PbCrO4 in P2_1/c; PBE; elastic constant C33 45.2 GPa; elastic constant C44 21.9 GPa; elastic constant C66 15.8 GPa
wurtzite InN; PBE; elastic constant C33 206 GPa; elastic constant C44 47.4 GPa; elastic constant C66 53.8 GPa [measured: InN (P63mc): C33 = 265 GPa (film, grazing-incidence inelastic x-ray scattering), C44 = 55 GPa (film, grazing-incidence inelastic x-ray scattering), C66 = 58 GPa (film, grazing-incidence inelastic x-ray scattering)]
gamma-TiAl in P4/mmm; r²SCAN; elastic constant C33 183.2 GPa; elastic constant C44 124.2 GPa; Poisson's ratio (Hill average) 0.237; longitudinal speed of sound in a polycrystal 7.610 km/s; transverse speed of sound in a polycrystal 4.468 km/s; elastic Debye temperature 584.5 K [measured: TiAl (γ, P4/mmm): Poisson's ratio = 0.238]
cubic Hf3N4 in I-43d; PBE; elastic constant C33 380 GPa; elastic constant C44 106 GPa; elastic constant C66 106 GPa
orthorhombic CsPbBr3; rev-vdW-DF2 (remark: it relaxed far from the starting structure); elastic constant C33 16.7 GPa; elastic constant C44 5.8 GPa; elastic constant C66 7.3 GPa
NdB6 in Pm-3m; rev-vdW-DF2; elastic constant C33 469 GPa; elastic constant C44 67.1 GPa; elastic constant C66 67.1 GPa [measured: C44 = 59 GPa (single crystal, 200 K, ultrasonic)]
Sc5Au3 in P4/mmm; r²SCAN; elastic constant C33 98.19 GPa; elastic constant C44 51.38 GPa; Poisson's ratio (Hill average) 0.318; longitudinal speed of sound in a polycrystal 4.042 km/s; transverse speed of sound in a polycrystal 2.086 km/s; elastic Debye temperature 251.9 K
NiPd2Co in I4/mmm; PBEsol; elastic constant C33 281.3 GPa; elastic constant C44 131.4 GPa; Poisson's ratio (Hill average) 0.305; longitudinal speed of sound in a polycrystal 5.585 km/s; transverse speed of sound in a polycrystal 2.957 km/s; elastic Debye temperature 422.3 K
CdAlSbTe in R3m; r²SCAN; elastic constant C33 92.75 GPa; elastic constant C44 19.51 GPa; Poisson's ratio (Hill average) 0.296; longitudinal speed of sound in a polycrystal 3.923 km/s; transverse speed of sound in a polycrystal 2.111 km/s; elastic Debye temperature 220.9 K
BiInO3 in R3c; PBEsol; elastic constant C33 123.2 GPa; elastic constant C44 39.02 GPa; Poisson's ratio (Hill average) 0.343; longitudinal speed of sound in a polycrystal 4.240 km/s; transverse speed of sound in a polycrystal 2.074 km/s; elastic Debye temperature 285.4 K
BiTlSeTe in P-6m2; HSE06; elastic constant C33 52.72 GPa; elastic constant C44 19.33 GPa; Poisson's ratio (Hill average) 0.285; longitudinal speed of sound in a polycrystal 2.720 km/s; transverse speed of sound in a polycrystal 1.493 km/s; elastic Debye temperature 155.0 K
rock salt EuS in Fm-3m; revPBE+D3; elastic constant C33 162 GPa; elastic constant C44 27.4 GPa; elastic constant C66 27.4 GPa [measured: C44 = 27.3 GPa (NaCl type, single crystal)]
rock salt TiN; PBE; elastic constant C33 583 GPa; elastic constant C44 164 GPa; elastic constant C66 164 GPa [measured: C44 = 163 GPa (cubic)]
Rb3K2LiAs2 in R-3m, keeping the Rb3K2LiSb2 lattice; r²SCAN; elastic constant C33 15.24 GPa; elastic constant C44 3.26 GPa; Poisson's ratio (Hill average) 0.234; longitudinal speed of sound in a polycrystal 2.332 km/s; transverse speed of sound in a polycrystal 1.374 km/s; elastic Debye temperature 132.8 K
scheelite-type BaWO4; r2SCANh; elastic constant C33 86.0 GPa; elastic constant C44 28.9 GPa; elastic constant C66 36.4 GPa
Rh3Ga2Al in P4/mmm; HSE06; elastic constant C33 331.4 GPa; elastic constant C44 93.53 GPa; Poisson's ratio (Hill average) 0.313; longitudinal speed of sound in a polycrystal 5.857 km/s; transverse speed of sound in a polycrystal 3.054 km/s; elastic Debye temperature 428.9 K